MnPtZnGa [#119] | r2SCAN meta-GGA | mean Bader basin volume (Mn) 11.3 Å³ | mean Bader basin volume (Pt) 21.0 Å³ | mean Bader basin volume (Zn) 11.9 Å³ | mean Bader basin volume (Ga) 13.2 Å³
KU2Se6 [#71] | r2SCAN+rVV10 | states at the Fermi level per eV per atom of its element (U 6d) 0.013 | states at the Fermi level per eV per atom of its element (U 5f) 0.20 | states at the Fermi level per eV per atom of its element (Se 4p) 0.095
Sr3Zr2O6 [#36] | r2SCAN meta-GGA | bulk modulus 97 GPa
Tl4Sc3NpTe8 [#166] | r2SCAN+rVV10 shifted to the HSE06 gap | calculated onset above band gap 0.58 eV | onset of direct absorption at 10 per μm 1.74 eV | direct absorption at 589 nm 12 per μm | efficiency of an ideal solar cell 0.5 μm thick by direct absorption 13.5 %
rock-salt ThC [#225] | HSE06 hybrid DFT | calculated band gap 0.00 eV [experiment: band gap 0 eV (a metal, no gap)]
Na2Cr2AsSe6 [#12] | r2SCAN shifted to the HSE06 gap | calculated onset above band gap 0.53 eV | onset of direct absorption at 10 per μm 2.28 eV | direct absorption at 589 nm 9.7 per μm | efficiency of an ideal solar cell 0.5 μm thick by direct absorption 9.9 %
ordered Cd0.5Zn0.5SnAs2 [#82], temperature: 300, mass of: Zn, mass: 112.4 | Boltzmann equation in r2SCAN+rVV10, with Zn's mass set to 112.4 | mean lattice thermal conductivity at 300 K by the Boltzmann equation in r2SCAN, with one element's mass changed 11.47 W/(m K) | lattice thermal conductivity in its best direction at 300 K by the Boltzmann equation in r2SCAN, with one element's mass changed 11.47 W/(m K) | lattice thermal conductivity in its worst direction at 300 K by the Boltzmann equation in r2SCAN, with one element's mass changed 11.46 W/(m K) | ratio of the best direction's lattice thermal conductivity to the worst's at 300 K by the Boltzmann equation in r2SCAN, with one element's mass changed 1.00 | mean lattice thermal conductivity with one isotope of each element at 300 K by the Boltzmann equation in r2SCAN, with one element's mass changed 11.71 W/(m K) | mean width of the phonons, as a share of their frequency, at 300 K by the Boltzmann equation in r2SCAN, with one element's mass changed 1.14 %
C16H12ClFO2S [#2] | r2SCAN+rVV10 shifted to the HSE06 gap | onset of direct absorption at 1 per μm 3.50 eV | calculated onset above band gap 0.05 eV | onset of direct absorption at 10 per μm 3.57 eV | direct absorption at 589 nm 0.00 per μm | efficiency of an ideal solar cell 0.5 μm thick by direct absorption 1.3 %
Y12Fe3In2 [#139] | r2SCAN meta-GGA | field gradient Vzz (In) -11.8 ×10²¹ V/m² | field gradient's asymmetry (In) 0.04 | quadrupole coupling size (In) 220 MHz | highest NQR line (In) 36.6 MHz
P63/mmc Ti(0001) on Fm-3m BaF2(111) | r2SCAN+rVV10 (remark: this method failed a lab check: work of separation) | work of separation 1.02 J/m²
NaZnSiO3(OH) [#19], at 300 kelvin | r2SCAN meta-GGA | lattice thermal conductivity 1.9 W/(m K) | isotopically pure lattice thermal conductivity 1.9 W/(m K) | lattice thermal conductivity in 100 nm grains 1.6 W/(m K) | lattice thermal diffusivity 0.83 mm²/s | isochoric heat capacity 2.34 MJ/(m³ K) | heat capacity weighted anharmonic linewidth percent of frequency 3.9
Zn2P2S6 [#148] | r2SCAN+rVV10 and r2SCAN | electron Frohlich coupling 1.18 | electron polaron binding 32 meV | electron polaron mass 0.42 m_e | hole Frohlich coupling 1.94 | hole polaron binding 52 meV | hole polaron mass 1.4 m_e
Ba2LaAg5Se6 [#12] | r2SCAN+rVV10 shifted to the HSE06 gap | refractive index at 589 nm (at 34° from a) 2.91 | refractive index at 589 nm (along b) 2.95 | refractive index at 589 nm (at 37° from c) 2.99
NaCaP3O9 [#2] | r2SCAN meta-GGA | volume 12.4 Å³ per atom
crystalline Be on amorphous HfSiO4 with 4.5 O/nm² between them | r2SCAN meta-GGA (remark: a learned potential made the glass; this method failed its lab check) | effective work function 3.930 eV
Ir2Pt3P10 [#14] | r2SCAN meta-GGA | shear modulus 137 GPa | Young's modulus 335 GPa
D019 Ti3Sn, Sn-site Pb, substituted fraction x = 1/6 | HSE06 hybrid DFT | density of states within about 0.4 eV of the Fermi level 0.788 states/eV per atom
ZnNiGeO4 [P4122] | r2SCAN+U | field gradient Vzz (Zn) 2.62 ×10²¹ V/m² | field gradient's asymmetry (Zn) 0.98 | quadrupole coupling size (Zn) 7.72 MHz | highest NQR line (Zn) 2.05 MHz | field gradient Vzz (Ni) -0.43 ×10²¹ V/m² | field gradient's asymmetry (Ni) 0.50
Sr2V0.25Rh0.75O4 [#139], chemically disordered alloy | r2SCAN+U | mixing energy -27.8 meV/atom | interaction parameter -1.038 eV per shared site | density 5.77 g/cm³ | volume above Vegard's law -0.4 %
MnHfO3 [#148] | r2SCAN+U | electron density of states mass 0.48 m_e | effective density of conduction states at 300 K 8.4e+18 per cm³ | distance to the next conduction band of its spin 0.69 eV | hole mass 5.4 m_e | hole density of states mass 17 m_e | effective density of valence states at 300 K 1.8e+21 per cm³
KAs4O6Br [#191] | r2SCAN+rVV10 | highest phonon frequency 811 cm-1 | mean phonon frequency 313 cm-1 | Debye temperature of the mean phonon frequency 601 K | widest phonon gap 202 cm-1 | zero point energy 58.2 meV/atom | isochoric specific heat at 298 K 0.461 J/(g K)
AuAg5In2 [#55] | DFT-LDA | density of states within about 0.4 eV of the Fermi level 0.290 states/eV per atom
hexagonal La2O3 [P-3m1] | PBE0 | bulk modulus 123 GPa [experiment: bulk modulus 102 GPa (powder, high-pressure X-ray diffraction)]
sillenite-type Bi12SiO20, O-site N, crystallographic site 8c, frac. coords. [0.2, 0.2, 0.2] | r2SCAN with HSE06 band edges (remark: further charges may be stable) | emission width at 300 K (electron capture at charge 0) 0.57 eV
TlCdVCl6 [C2/c] | r2SCAN+U+rVV10 shifted to the HSE06 gap | refractive index at long wavelengths 1.87 | electronic permittivity 3.51 | refractive index at 589 nm 1.94 | birefringence at long wavelengths 0.030 | birefringence at 589 nm 0.051 | onset of direct absorption at 1 per μm 2.73 eV
C10H13NO6 [#1] | r2SCAN+rVV10 shifted to the HSE06 gap | refractive index at 589 nm (at 5° from b) 1.58 | refractive index at 589 nm (at 19° from c) 1.74 | refractive index at 589 nm (at 35° from a) 1.78
MgRhCuSn [#216], Sn-site In, 12.5% In doping | HSE06 hybrid DFT | density of states within about 0.4 eV of the Fermi level 0.335 states/eV per atom
C9H13NO5 [P-1] | r2SCAN+rVV10 | electron mass (at 5° from b) 5.2 m_e | electron mass (at 14° from the normal to the ab plane) 27 m_e
Ti4Ni2P3 [Amm2] | r2SCAN meta-GGA | states at the Fermi level per eV per atom of its element (Ti 3d) 0.86 | states at the Fermi level per eV per atom of its element (Ni 3d) 0.46 | states at the Fermi level per eV per atom of its element (P 3p) 0.062
YRhBi [#62] | r2SCAN meta-GGA | mean interband ε2 from 800 to 2500 nm 18
AcF2I [P-3m1], -1.6% uniaxial strain along [1-100] | HSE06+D3(BJ) | volume 23.1 Å³ per atom
Ba2GeSe4 [#40], biaxially strained by -1.6% in the (001) plane | DFT (PBEsol) | lowest optical phonon at the zone centre (negative if imaginary) 29.40 cm⁻¹ | mean electronic relative permittivity 6.417 | long-wavelength refractive index (mean over directions) 2.533